Simulation summary

Within revPBE, frohbergite (iron ditelluride) is found to have a lattice constant a of 5.289 Å, a lattice constant b of 6.293 Å and a lattice constant c of 3.918 Å. Experiment gives FeTe2 (Pnnm) a = 5.29, b = 6.27, c = 3.86 Å (on the paper's own axes). Within rev-vdW-DF2, full-Heusler Ni2VSn is found to have a lattice constant a of 6.015 Å. Experiment gives it a = 6.04 Å (L2_1). Within r²SCAN+D3(BJ), Hf3S4SeTe in P3m1 ((0001) biaxial strain, ε = -0.8%) is found to have a lattice constant a of 3.653 Å, a lattice constant c of 18.39 Å, a density of 6.800 g/cm³, a mean distance to the nearest neighbour of 2.594 Å, a shortest distance from Te to its first shell of neighbours of 2.858 Å and a longest distance from Te to its first shell of neighbours of 2.858 Å. Within vdW-DF2, half-Heusler LaPdBi is found to have a lattice constant a of 7.183 Å. As measured, it has a = 6.82 Å. Within revPBE, rock-salt yttrium monosulfide is found to have a lattice constant a of 5.562 Å. Experimentally, it has a = 5.466 Å (NaCl type). calcium astatide in P-3m1 was studied in HSE06+D3, where its lattice constant a equals 4.590 Å, its lattice constant c equals 7.371 Å, its density equals 5.679 g/cm³, its mean distance to the nearest neighbour equals 3.235 Å and its mean distance from At to its 3 nearest neighbours equals 3.235 Å. La replacing Sc in Sc2Pd5Al in Pbam (1 in every 8 substituted) was studied in r2SCAN, where its lattice constant a equals 5.631 Å, its lattice constant b equals 11.09 Å, its lattice constant c equals 4.147 Å, its mean distance from the doped site to its 12 nearest neighbours equals 2.965 Å and its change in volume per atom equals 2.709 %. yellow-phase cesium lead iodide was studied in PBE+D3, where its lattice constant a equals 10.469 Å, its lattice constant b equals 4.785 Å and its lattice constant c equals 17.799 Å. Experimentally, it has a = 8.864, b = 12.484, c = 8.578 Å (295 K, diffraction, on the paper's own axes). CsRbPdSe2 in Imm2 was studied in HSE06, where its lattice constant a equals 3.834 Å, its lattice constant b equals 7.818 Å, its lattice constant c equals 10.49 Å, its density equals 5.100 g/cm³, its mean distance to the nearest neighbour equals 2.936 Å and its shortest distance between two atoms equals 2.501 Å. Within PBEsol, zinc-blende cadmium telluride in F-43m is found to have a lattice constant a of 6.502 Å, a density of 5.799 g/cm³, a mean distance to the nearest neighbour of 2.816 Å and a mean distance from Te to its 4 nearest neighbours of 2.816 Å. Measurements on it find a = 6.482 Å (zincblende, 298 K) and a density of 5.86 g/cm³ (300 K). copper(I) tetracyanoborate in P-43m was studied in r2SCAN, where its lattice constant a equals 5.385 Å, its density equals 1.897 g/cm³ and its mean distance to the nearest neighbour equals 1.273 Å. Experimentally, it has a = 5.431 Å (X-ray diffraction) and a density of 1.94 g/cm³ (experimental density, not X-ray). carbon diselenide in Cmce was studied in HSE06+D3 (remark: doubtful: two programs disagree under rVV10), where its lattice constant a equals 7.000 Å and its lattice constant b equals 5.978 Å. TiIrCuAl in F-43m was studied in r2SCAN, where its lattice constant a equals 6.061 Å. Within PBEsol, ordered In0.25Al0.75N in R3m ((0001) biaxial strain, ε = +2.4%) is found to have a lattice constant a of 3.270 Å, a lattice constant c of 31.33 Å, a density of 4.324 g/cm³, a mean distance to the nearest neighbour of 1.921 Å, a shortest distance from In to its first shell of neighbours of 2.083 Å and a longest distance from In to its first shell of neighbours of 2.176 Å. Within r2SCAN, IGZO in Cm (remark: doubtful: a label or description may not fit the structure that was computed) is found to have a lattice constant a of 5.748 Å, a lattice constant b of 3.319 Å and a lattice constant c of 8.813 Å. Within HSE06, an atomically thin sheet of ordered SnS1.5Se0.5 is found to have a lattice constant a of 3.700 Å, a lattice constant b of 12.79 Å, a mean distance to the nearest neighbour of 2.583 Å and a height between the outermost atoms of 3.309 Å.